Values from experiment

Researchers measured Ni2MgSb (Cu2MnAl type, Fm-3m, Z = 4) and found that its unit cell volume is 222.8 Å³. Researchers measured Be3Al2Si6O18 (beryl, P6/mcc, Z = 2) and found that its unit cell volume is 678.8 Å³. Researchers measured HoNiC2 (Amm2, Z = 2, polycrystal, 295 K, powder XRD) and found that its unit cell volume is 96.22 Å³. When ZnNMn3 (cubic, Pm-3m, 5 atoms per cell, 298 K) is measured, the unit cell volume is 59.32 Å³. Researchers measured Al3Cu2 (τ3, P-3m1, Z = 1) and found that its unit cell volume is 74.38 Å³. When BaPd2As2 (CeMg2Si2 type, P4/mmm, Z = 1) is measured, the unit cell volume is 108.8 Å³. When CuAlS2 (chalcopyrite, I-42d, Z = 4) is measured, the unit cell volume is 297.4 Å³. Researchers measured TiC (fcc, Fm-3m, Z = 4, 298 K) and found that its unit cell volume is 80.06 Å³. Researchers measured LiH6NO6 (Cmcm, 56 atoms per cell, diffraction) and found that its unit cell volume is 518.7 Å³. Researchers measured MgGa2O4 (spinel, Fd-3m, Z = 8, polycrystal, quenched) and found that its unit cell volume is 567.5 Å³. Researchers measured SmFe4Cu3O12 (Im-3, Z = 2, 300 K, diffraction) and found that its unit cell volume is 395.3 Å³. Researchers measured KOs2O6 (beta-pyrochlore, Fd-3m, Z = 8) and found that its unit cell volume is 1027 Å³.